- Zr2Rh2BiSb in Pm: HSE computed smallest direct gap 1.42 eV, computed band-gap energy (incl. SOC) 1.34 eV, computed Eg^dir (with SOC) 1.34 eV
- chalcopyrite MgGeAs2: HSE computed smallest direct gap 1.57 eV
- Cu2InAlSe4 in I-4: HSE computed smallest direct gap 1.47 eV
- lautite (CuAsS) in Pnma: HSE computed smallest direct gap 0.95 eV, computed band-gap energy (incl. SOC) 0.57 eV, computed Eg^dir (with SOC) 0.93 eV
- Sr2ZnPN in P2_1/m: HSE computed smallest direct gap 1.94 eV, computed band-gap energy (incl. SOC) 1.68 eV
- Ca2OCl2 in R-3m: HSE computed smallest direct gap 6.30 eV
- TlCuPuS3 in Cmcm: HSE computed smallest direct gap 1.50 eV
- Pu(NO2)3 in R3m: HSE computed smallest direct gap 3.14 eV
- RbK2Tl2Cl5 in Immm: r2SCAN+rVV10 computed smallest direct gap 3.75 eV, computed band-gap energy (incl. SOC) 3.35 eV
- Rb2Sc2NpSe6 in C2/m: HSE computed smallest direct gap 2.41 eV
- C10H12N4O5S2Zn in C2/c: HSE computed smallest direct gap 4.55 eV, computed band-gap energy (incl. SOC) 4.52 eV
- KSrIrH6 in F-43m: HSE computed smallest direct gap 4.59 eV, computed band-gap energy (incl. SOC) 4.18 eV, computed Eg^dir (with SOC) 4.26 eV
- SrS2 in C2/c: HSE computed smallest direct gap 2.51 eV, computed band-gap energy (incl. SOC) 2.48 eV [measured: SrS2 (C2/c): band gap = 2.47 eV (nanostructure, diffuse reflectance)]
- SrB2S4 in R-3: HSE computed smallest direct gap 3.93 eV
- RaCu2O4 in Cmmm: HSE computed smallest direct gap 3.11 eV, mass density 5.94 g/cm³, decomposition energy ΔEd (compound minus competing phases) -26 meV per atom
- Cs2Li2NpS4 in C2/m: HSE computed smallest direct gap 2.77 eV
- β-SiB3: GW (G0W0@r2SCAN) computed smallest direct gap 2.26 eV, Z factor at the valence band edge 0.78, quasiparticle weight at the conduction band minimum 0.78 [measured: band gap = 2.0 eV (diffuse reflectance)]
- RuAsP in Pmn2_1: HSE computed smallest direct gap 1.68 eV, computed band-gap energy (incl. SOC) 0.99 eV [measured: RuAsP (phase not stated): band gap = 0.8 eV]
- C3H12N12O2 in P-1: HSE computed smallest direct gap 4.49 eV, computed band-gap energy (incl. SOC) 4.45 eV
- Y2NpO6 in P42/mnm: HSE computed smallest direct gap 3.72 eV
- RbMgScF6 in Imma: HSE computed smallest direct gap 8.45 eV, computed band-gap energy (incl. SOC) 8.30 eV
- ZnMoPoO6 in P2_12_12: HSE computed smallest direct gap 4.55 eV, computed band-gap energy (incl. SOC) 4.24 eV, mass density 6.32 g/cm³, decomposition energy ΔEd (compound minus competing phases) 30 meV per atom
- KIn2TiBr6 in P-1: r2SCAN+U+rVV10 computed smallest direct gap 1.58 eV
- B7AsP6 in C2: HSE computed smallest direct gap 2.42 eV, computed band-gap energy (incl. SOC) 1.92 eV
- YOF in Pbca: HSE computed smallest direct gap 6.81 eV [measured: YOF (R-3m): band gap = 7.2 eV (powder)]
- Ag3PS4 in Pmn2_1: HSE computed smallest direct gap 2.25 eV, computed band-gap energy (incl. SOC) 2.25 eV [measured: band gap = 2.43 eV (powder, diffuse reflectance), optical gap = 2.43 eV (at room temperature, by diffuse reflectance)]
- Ag2HgSiS4 in I-42m: HSE computed smallest direct gap 1.73 eV
- Ba2Ca2P2Se in I4/mmm: HSE computed smallest direct gap 1.16 eV, computed band-gap energy (incl. SOC) 1.00 eV
- C10H26Co3N4O20P4 in P-1: HSE computed smallest direct gap 4.83 eV
- 3R-ZrCl2: r2SCAN+rVV10 computed smallest direct gap 1.57 eV
- Cs7Fe2O8 in P2_1/c: r2SCAN+U computed smallest direct gap 0.42 eV
- Tl3Bi2CrS6 in C2/m: r2SCAN+rVV10 computed smallest direct gap 1.10 eV, computed band-gap energy (incl. SOC) 0.68 eV